Simulation summary

Q: What does SG4 give for LiCuS in P-6m2?
A: The elastic constant C44 is 2.77 GPa and the Poisson's ratio (Hill average) is 0.406.

Task: estimate the r2SCAN result for ScHf4Zr3 in Pmm2.
Answer: bulk modulus 98 GPa

Task: estimate the Boltzmann transport at a constant relaxation time (r2SCAN's bands fitted to HSE06's, with spin-orbit coupling) result for BiRhTe in P2<sub>1</sub>3 (temperature: 600, bands: hse06, doping: 20).
Answer: Seebeck coefficient with 10²⁰ holes per cm³ at 600 K from the bands alone 234 μV/K, conductivity mass with 10²⁰ holes per cm³ at 600 K 0.38 mₑ, complexity factor with 10²⁰ holes per cm³ at 600 K 7.1, peak power factor with holes at 600 K for 10 fs 57.6 μW/(cm K²), peak power factor with holes at 600 K for 10 fs along the best axis 57.6 μW/(cm K²) and ratio of the best axis's peak power factor with holes at 600 K to the worst axis's at that doping 1.0

Q: What does r2SCAN+rVV10 give for PtICl3 in C2/m?
A: The computed band gap is 0.55 eV.

Task: estimate the r2SCAN result for CePaO<sub>4</sub> in I4<sub>1</sub>/amd.
Answer: site moments (Ce) 0.78 μB and site moments (Pa) 0.14 μB

Q: What does HSE06 give for Sr<sub>6</sub>Sb<sub>2</sub>AsP in P2<sub>1</sub>/c?
A: The electronic permittivity is 7.05, the refractive index is 2.66, the birefringence is 0.054, the reflectance below the gap is 0.205 and the electronic polarisability is 58.7 Å³ per formula unit.

Task: estimate the r2SCAN result for Mg<sub>2</sub>Ag<sub>2</sub>Au in C2/m.
Answer: shear modulus 30.5 GPa, Young's modulus 81.7 GPa, Poisson ratio 0.34, density 8.69 g/cm³, hydrostatic bulk modulus 85.4 GPa and universal anisotropy index 3.2

Task: estimate the HSE06 + spin-orbit coupling result for free holes in thallous carbonate (Tl<sub>2</sub>CO<sub>3</sub>) in C2/m.
Answer: highest power factor over relaxation time (300 K) 20 ×10¹⁰ W/(m K² s), highest power factor over relaxation time (600 K) 43 ×10¹⁰ W/(m K² s) and highest power factor over relaxation time (900 K) 60 ×10¹⁰ W/(m K² s)

Task: estimate the r2SCAN result for Cu 2p core-level photoemission in MnCu<sub>3</sub> in Pm-3m (reference: copper, in space group 225).
Answer: binding energy from the Fermi level 932.92 eV, binding energy shift 0.22 eV, initial state part of the shift 0.34 eV and screening part of the shift -0.12 eV

Task: estimate the r2SCAN+rVV10 result for Te-Ge glass (12 at.% Ge, balance Te) (remark: a learned potential made the glass; this method failed its lab check; its conductivities tend to be low).
Answer: Allen-Feldman thermal conductivity (100 K) 0.129 W/(m K), Allen-Feldman thermal conductivity (150 K) 0.133 W/(m K), Allen-Feldman thermal conductivity (200 K) 0.135 W/(m K), Allen-Feldman thermal conductivity (250 K) 0.135 W/(m K), Allen-Feldman thermal conductivity (400 K) 0.136 W/(m K) and Allen-Feldman thermal conductivity (500 K) 0.136 W/(m K)

Task: estimate the r2SCAN with HSE06 band edges result for the WGe<sub>2</sub>/GaAs(001) metal-semiconductor junction (remark: this method failed a lab check: a barrier's change between two contacts on one III–V crystal; this method failed a lab check: a barrier's change between two nitrides or other such compounds on Si or Ge).
Answer: electron barrier 0.65 eV and hole barrier 0.58 eV

Q: What does LDA give for ScGeTe<sub>3</sub> in P2<sub>1</sub>/m (remark: doubtful: it includes the strain energy of another functional's geometry)?
A: The formation energy is -0.58 eV per atom.

Q: What does HSE06 give for Ta<sub>4</sub>GaSiN<sub>2</sub> in P-6m2 (same cell size and shape as V<sub>4</sub>GaSiN<sub>2</sub>)?
A: The density of states within about 0.2 eV of the Fermi level is 0.355 states/eV per atom.

Q: What does revTPSS give for pyrite iridium(IV) selenide?
A: The volume is 18.3 Å³ per atom.
In the lab, IrSe2 (Pnma) shows a volume of 19.35 Å³/atom (diffraction).

Task: estimate the r2SCAN result for Gd3MnGaS7 in P63.
Answer: mean on site force constant (Gd) 113 N/m, mean on site force constant (Mn) 82 N/m, mean on site force constant (Ga) 194 N/m and mean on site force constant (S) 118 N/m

Q: What does r2SCAN+rVV10 with HSE06 band edges give for tetragonal CuAlTe<sub>2</sub>(110) deposited on trigonal Ge<sub>3</sub>N<sub>4</sub>(10-10)?
A: The valence offset (film less substrate) is 0.690 eV and the conduction offset (film less substrate) is -1.02 eV.

Q: What does r2SCAN with HSE06 band edges give for interstitial Cr in rhombohedral BaTiO3 in R3m (remark: further charges may be stable)?
A: The zero phonon line (electron capture at charge +3) is 2.28 eV, the relaxation energy (electron capture at charge +3) is 0.75 eV, the mean phonon energy (electron capture at charge +3) is 72 meV, the lower bound on the Huang Rhys factor (electron capture at charge +3) is 10.4, the classical barrier to nonradiative capture (electron capture at charge +3) is 0.78 eV and the emission peak if radiative (electron capture at charge +3) is 1.53 eV.

Task: estimate the r2SCAN result for Pd on In's site in amorphous In2O3 (mean over sites) (remark: the same calculation in HSE06 failed its lab check; a learned potential made the glass).
Answer: transition level above valence band (+1/0) 1.05 eV and transition level above valence band (0/-1) 1.32 eV

Q: What does r2SCAN give for Sr<sub>2</sub>Zn<sub>3</sub>AlSn<sub>4</sub> in P-4m2?
A: The plasma frequency is 4.58 eV, the rms Fermi velocity is 9.87 ×10⁵ m/s, the resistivity times mean free path is 26.5 ×10⁻¹⁶ Ω m², the lowest plasma frequency is 0.83 eV, the highest plasma frequency is 5.58 eV and the resistivity times mean free path along best axis is 18.0 ×10⁻¹⁶ Ω m².

Q: What does r2SCAN+D3(BJ) give for Cs<sub>2</sub>Na<sub>2</sub>OI<sub>2</sub> in I4/mmm?
A: The formation energy is -1.59 eV per atom.

Task: estimate the HSE06 result for TlAgInCl6 in C2.
Answer: sizes of the largest moments within atomic spheres (Ag) 0.41 μB and sizes of the largest moments within atomic spheres (Cl) 0.13 μB

Q: What does PET-OMat-S (machine-learned potential) give for RbK3Na2As2 in P3m1?
A: The lowest optical phonon at the zone centre (negative if imaginary) is 47.39 cm⁻¹.

Task: estimate the MACE-MPA-0 (machine-learned potential) result for Mg3Nb2O8 in C2/m.
Answer: shear modulus (Hill average) 52.93 GPa, Young's modulus (Hill average) 135.8 GPa, Poisson's ratio (Hill average) 0.283, longitudinal speed of sound in a polycrystal 6.617 km/s, transverse speed of sound in a polycrystal 3.643 km/s and elastic Debye temperature 522.5 K

Q: What does HSE06 give for SnGeO4 in I-4?
A: The computed band gap is 4.71 eV.